We ran r²SCAN+U on Y2MnSnO6 (space group R3) (at 300 K) and found that its third- to second-order force ratio F3/F2 in percent at classical thermal displacements is 16, its Γ_4ph as a percentage of Γ_total for heat-carrying phonons is 4 and its coherence contribution to lattice thermal conductivity in percent is 4. We ran r²SCAN+U on FrCoAlF6 (space group Imma) and found that its distance between the nearest aluminum and fluorine atoms is 1.80 Å, its distance between the nearest cobalt and fluorine atoms is 2.01 Å and its distance between the nearest francium and fluorine atoms is 3.08 Å. We ran r²SCAN+U on SrLaNiRuO₆ (space group Pc) (at 300 K) and found that its median mean free path Λ of thermal energy carriers is 60 nm, its median speed of heat-carrying phonons is 3.1 km s⁻¹ and its median phonon lifetime (heat-carrying modes) is 14 ps. When the (010) face of vanadium silicide (V₅Si) (space group Cmmm) (18.3 Å film) is calculated with HSE06, the N(E) within ~0.2 eV of EF is 0.554 states/eV per atom. When yttrium aluminum nitride (YAl₃N₄) (space group Cm) is calculated with r²SCAN+rVV10, the volumetric mass density is 3.86 g/cm³, the energy relative to competing phases is 282 meV per atom and the cohesion energy is 5.83 eV per atom. When La6In2Ga (space group P-62m) is calculated with r2SCAN, the plasma frequency is 1.91 eV, the RMS Fermi velocity is 2.37 ×10⁵ m/s, the resistivity–mean free path product (ρλ) is 34.9 ×10⁻¹⁶ Ω m², the smallest principal plasma frequency is 1.54 eV, the largest intraband plasma frequency is 2.49 eV and the ρλ product along the best axis is 21.1 ×10⁻¹⁶ Ω m². We ran r²SCAN with spin–orbit coupling on positive charge carriers (holes) in orthorhombic strontium cerate and found that its Seebeck coefficient at 600 K and a carrier concentration of 1e+18 cm⁻³ is 783 uV/K, its Seebeck coefficient at 600 K and a carrier concentration of 1e+19 cm⁻³ is 584 uV/K, its Seebeck coefficient at 600 K and a carrier concentration of 1e+20 cm⁻³ is 388 uV/K and its Seebeck coefficient at 600 K and a carrier concentration of 1e+21 cm⁻³ is 201 uV/K. We ran r2SCAN on HfNiRhGa (space group F-43m) and found that its modulus of elasticity in shear is 44.3 GPa, its Young's modulus E is 123 GPa, its Poisson's ratio σ is 0.39, its volumetric mass density is 11.6 g/cm³, its hydrostatic bulk modulus is 188 GPa and its universal anisotropy index (5G_V/GR + KV/KR − 6) is 2.2. When LuTaO4 (space group I41/a) is calculated with PBEsol, the mean clamped-ion dielectric constant is 4.797, the long-wavelength index of refraction (isotropic average) is 2.190 and the birefringence n∥ − n⊥ relative to the optic axis is -0.059. Experiment gives LuTaO4 (M'-type fergusonite, P2/a, P2/c) an electronic permittivity of 4.18 (ceramic, 300 K, infrared reflectivity fit). When Ga on As's site next to a vacancy of As in zinc-blende GaAs (space group F-43m) is calculated with r2SCAN (remark: Ga_As–v_As can rearrange into a lower defect; v_As can rearrange into a lower defect), the pair binding energy (Ga_As⁺ + v_As⁺ ⇌ (Ga_As–v_As)²⁺, positive = bound) is 0.49 eV, the pair binding energy (Ga_As⁰ + v_As⁺ ⇌ (Ga_As–v_As)⁺, positive = bound) is 0.59 eV, the pair binding energy (Ga_As⁻ + v_As⁺ ⇌ (Ga_As–v_As)⁰, positive = bound) is 0.66 eV and the pair binding energy (Ga_As²⁻ + v_As⁺ ⇌ (Ga_As–v_As)⁻, positive = bound) is 0.86 eV. We ran r2SCAN on RhSn₄ intermetallic (space group I4₁/acd) (remark: metallic, and in good metals electrons carry most of the heat) and found that its B/G is 2.06, its compressional wave velocity is 3.84 km s⁻¹, its shear-wave speed cs is 2.09 km s⁻¹, its average sound speed v_avg is 2.33 km s⁻¹, its Debye temp. is 243 K and its theoretical minimum κL is 0.55 W m-1 K-1. As measured, RhSn4 (P3121) has a Debye temperature of 270 K (single crystal, calorimetric, low-temperature specific heat). When LaPtGeSi (space group Cmcm) is calculated with r2SCAN, the modulus of elasticity in shear is 56.8 GPa, the Young's modulus E is 146 GPa, the Poisson's ratio σ is 0.29, the volumetric mass density is 8.86 g/cm³, the hydrostatic bulk modulus is 114 GPa and the universal anisotropy index (5G_V/GR + KV/KR − 6) is 0.06. When YCr₄Al₈ intermetallic (space group I4/mmm) is calculated with r2SCAN, the bulk elastic modulus is 97 GPa. When LiRuF6 (space group R-3) is calculated with r2SCAN, the mean vibrational wavenumber of the Li sublattice is 313 cm^-1, the mean vibrational wavenumber of the Ru sublattice is 290 cm^-1 and the mean vibrational wavenumber of the F sublattice is 323 cm^-1. We ran r²SCAN+rVV10 on rubidium sodium thallium arsenide (Rb₂NaTlAs₂) (space group Ibam) and found that its band center ε_4s − E_VBM of occupied As states is -9.55 eV, its 4p orbital population per As atom (occupied states) is 4.2 and its band center ε_4p − E_VBM of occupied As states is -1.26 eV. We ran r2SCAN on DyAl3(BO3)4 (space group R32) and found that its elastic constant C11 is 420 GPa, its elastic constant C12 is 214 GPa, its elastic constant C13 is 99.8 GPa, its elastic constant C33 is 277 GPa, its elastic constant C44 is 75.5 GPa and its elastic constant C14 is 25.7 GPa. When NaAtO₂F₂ (space group Cmcm) is calculated with r2SCAN, the calculated Eg is 4.19 eV. We ran PBEsol on UIrSn intermetallic (space group P6̄2m) and found that its cell length a is 7.258 Å and its lattice constant c is 4.025 Å. Experimentally, it has a = 7.375, c = 4.01 Å (Fe2P type, X-ray diffraction). We ran r²SCAN+rVV10 with HSE06 band edges on a Mg-for-In substitution (Mg_In) in indium aluminum arsenide (InAl₂As₃) (space group Cc) and found that its acceptor ionization energy (0/-) is 0.04 eV and its E_CBM - E(0/-) is 1.99 eV. When strontium tungsten nitride (SrWN₃) (space group P2₁/c) is calculated with r²SCAN+rVV10, the volumetric mass density is 6.34 g/cm³, the energy relative to competing phases is 245 meV per atom and the cohesion energy is 5.63 eV per atom. We ran PBEsol with spin–orbit coupling on hafnium zirconium nitride (HfZr₂N) (space group Cmc2₁) and found that its TCR at room temperature is 0.39 % per K, its electrical resistivity at 77 K is 8.3 micro-ohm cm, its electrical resistivity ρ at room temperature of a 8 nm wire oriented along the most favourable of the three axes is 54 micro-ohm cm, its current-weighted MFP at room temperature is 3.6 nm, its Drude momentum relaxation time at room temperature is 12 fs and its electronic part of the thermal conductivity at room temperature derived from the electrical resistivity via the W–F law is 12 W m-1 K-1. When cesium rubidium vanadium chloride (CsRbV₂Cl₈) (space group R3̄) is calculated with r²SCAN+U+rVV10 shifted to the HSE06 gap, the n(0) is 1.68, the high-frequency dielectric constant is 2.81, the index of refraction n for 589 nm light is 1.71, the long-wavelength birefringence is 0.001, the birefringence value (Δn) at λ = 589 nm is 0.002 and the νd is 26. When amorphous hafnium aluminum oxynitride (Hf₀.₇₉Al₀.₂₁O₁.₇₀₃N₀.₁₂₈) is calculated with r²SCAN+rVV10 (remark: a learned potential made the glass), the amorphous limit of thermal conductivity (Cahill–Pohl) at room temperature is 0.96 W m-1 K-1, the high-temperature amorphous limit of thermal conductivity (Cahill–Pohl) is 1.1 W m-1 K-1, the longitudinal wave velocity is 4.92 km s⁻¹ and the shear wave velocity is 2.61 km s⁻¹. We ran PBE0 on a missing N atom complexed with a F-for-O substitution (v_N–F_O) in Si₂N₂O (disilicon dinitride oxide) (space group Cmc2₁) (remark: F_O–v_N can rearrange into a lower defect; v_N can rearrange into a lower defect) and found that its pair binding energy (F_O⁺ + v_N⁺ ⇌ (F_O–v_N)²⁺, positive = bound) is -0.49 eV and its pair binding energy (F_O⁻ + v_N⁻ ⇌ (F_O–v_N)²⁻, positive = bound) is 0.03 eV.